Computed values

With r²SCAN+rVV10, we obtain for NaAgIn2Se4 [R-3m] (temperature: 300) a lattice thermal conductivity along the c axis at 300 K (BTE, r2SCAN) of 0.64 W/mK.
Calculations on MgCdSb4 [F222] (temperature: 300) with r²SCAN+rVV10 yield a lattice thermal conductivity along the c axis at 300 K (BTE, r2SCAN) of 2.91 W/mK.
With r2SCAN, we obtain for ordered Ge₀.₉Si₀.₁ [Imm2] (temperature: 300) a lattice thermal conductivity along the c axis at 300 K (BTE, r2SCAN) of 41.90 W/mK.
Calculations on BiSSbSe₃ [Cm] (temperature: 300) with r²SCAN+rVV10 yield a lattice thermal conductivity along the c axis at 300 K (BTE, r2SCAN) of 0.55 W/mK.
Calculations on GaAl3N4 [P-43m] (temperature: 300) with r2SCAN yield a lattice thermal conductivity along the c axis at 300 K (BTE, r2SCAN) of 123.15 W/mK.
With r²SCAN+rVV10, we obtain for ordered In₀.₇₅Al₀.₂₅As [P4̄3m] (temperature: 300) a lattice thermal conductivity along the c axis at 300 K (BTE, r2SCAN) of 16.81 W/mK.
Calculations on BaN₂Si [Cmce] (temperature: 300) with r2SCAN yield a lattice thermal conductivity along the c axis at 300 K (BTE, r2SCAN) of 9.39 W/mK.
Calculations on Cs₃InSb₂ [C2/m] (temperature: 300) with r²SCAN+rVV10 yield a lattice thermal conductivity along the c axis at 300 K (BTE, r2SCAN) of 0.28 W/mK.
Calculations on ordered Mg₀.₅Zn₀.₅O [P3m1] (temperature: 300) with r2SCAN yield a lattice thermal conductivity along the c axis at 300 K (BTE, r2SCAN) of 35.51 W/mK.
Calculations on GaNaP₂Sn [P6₃mc] (temperature: 300) with r²SCAN+rVV10 yield a lattice thermal conductivity along the c axis at 300 K (BTE, r2SCAN) of 1.63 W/mK.
Experimentally, MoS2 (P63/mmc) has a thermal conductivity of 3.5 W/(m K) (along c, 295 K, picosecond transient thermoreflectance). With r²SCAN+rVV10, we obtain for 2H-MoS2 [P63/mmc] (temperature: 300) a lattice thermal conductivity along the c axis at 300 K (BTE, r2SCAN) of 4.31 W/mK.
Calculations on Cu₂S₄SbTl [Ama2] (temperature: 300) with r2SCAN yield a lattice thermal conductivity along the c axis at 300 K (BTE, r2SCAN) of 0.58 W/mK.